Calculations on SrPb3GeSe5 (Cm) with HSE06 yield a calculated band gap of 1.4 eV.

With r2SCAN+rVV10, we obtain for HgCl2 (Cmc2_1) a density of 5.47 g/cm³, an energy above competing phases of 5 meV/atom and a cohesive energy of 1.96 eV/atom. Experiment gives HgCl2 (Pnma) a density of 5.44 g/cm³ and a cohesive energy of 529 kJ/mol (298 K).

Calculations on LiScGeO4 (Imma) with PBE yield a density of 4.15 g/cm³, an energy above competing phases of 59 meV/atom and a cohesive energy of 5.55 eV/atom.

With r2SCAN, we obtain for Sc3Ir3BeSi2 (P-62m) a density of 9.56 g/cm³, an energy above competing phases of 33 meV/atom, a cohesive energy of 6.26 eV/atom and a states at Fermi level of 0.34 per eV per atom.

With r2SCAN, we obtain for defect chalcopyrite ZnAl2Te4 a shear modulus of 22 GPa and a Young's modulus of 54 GPa.

With PBEsol, we obtain for AgHfF5 (I-4) a density of 4.65 g/cm³.

Calculations on Ca(H2PO4)2·H2O (P-1) with r2SCAN+rVV10 yield a density of 2.29 g/cm³, an energy above competing phases of 0 meV/atom and a cohesive energy of 4.66 eV/atom. As measured, it has a density of 2.22 g/cm³ (triclinic, 291 K, relative density).

With r2SCAN+rVV10, we obtain for TiSnPo (P4/nmm) a volume of 23 Å³/atom.

Calculations on Cu2(SO4)3 (R-3) with r2SCAN yield a volume of 12 Å³/atom.

Calculations on LiLa3I4 (P3m1) with r2SCAN+rVV10 yield a density of 6.20 g/cm³ and a cohesive energy of 3.78 eV/atom.

With SevenNet-l3i5 (machine-learned potential), we obtain for CaC2-I (I4/mmm) a volume of 16 Å³/atom. In the lab, CaC2 (P-1) shows a volume of 16.32 Å³/atom (diffraction).

With PBE, we obtain for ordered AgAl0.5Ga0.5Te2 (I-4) a volume of 31 Å³/atom.

Calculations on YBiO2Cl2 (P4/nmm) with r2SCAN+D4 yield a mean electron effective mass of 0.46 m_e.

Calculations on HfMoN (P3m1) with PBEsol yield a density of states within about 0.2 eV of the Fermi level of 0.304 states/eV per atom, a mean Fermi velocity of 5.811 10⁵ m/s, a shear modulus (Hill average) of 128.2 GPa, a Young's modulus (Hill average) of 326.4 GPa, an elastic constant C11 of 441.9 GPa and an elastic constant C12 of 114.2 GPa.

With GW (G0W0 from PBE), we obtain for NaCl a calculated smallest direct gap of 8.072 eV. Measurements on it find a band gap of 8.72 eV (from Wannier series limit, n=1 and 2 lines, optical exciton series).

Calculations on NiTa3S6 (P6_3/mcm) with r2SCAN yield a density of 7.61 g/cm³, an energy above competing phases of -10 meV/atom, a cohesive energy of 5.78 eV/atom and a states at Fermi level of 0.25 per eV per atom.

Calculations on HfWTi2O8 (Cmm2) with HSE06 yield a net magnetic moment of 0.2 μB/atom.

Calculations on CsPaO3 (Pm-3m) with r2SCAN yield a static dielectric constant of 23.

Calculations on Cd2Br5(CN) (Cm) with r2SCAN+rVV10 with independent particles and HSE06's gap, at long wavelengths yield a long-wave birefringence by independent particles of 0.746 and a long-wave refractive index by independent particles of 1.93.

With HSE06, we obtain for Li2BaCdAs2 (P3m1) a calculated least direct gap of 0.96 eV.

Calculations on anatase TiO2 (I41/amd) (+4.5% shear strain between [100] and [001]) with PBEsol (remark: doubtful: differences from other cells or methods may come from unequal k-meshes, smearings or other settings) yield a static dielectric constant of 48. When unstrained TiO2 (anatase, I41/amd) is measured, the static permittivity is 31 (average over directions).

Calculations on LaCrC2 (Pnma) with r2SCAN yield a volume of 14 Å³/atom.

With PBE, we obtain for Co20Al3B6 (Fm-3m) a largest spin moment on one atom of 1.160 μB. In experiments on Co20Al3B6 (Fm-3m), the ordered moment is 0.6 μB (for Co, thermomagnetic measurement).

With r2SCAN, we obtain for RbBiO2 (C2/c) (no spin) a density of 6.34 g/cm³ and a cohesive energy of 3.64 eV/atom.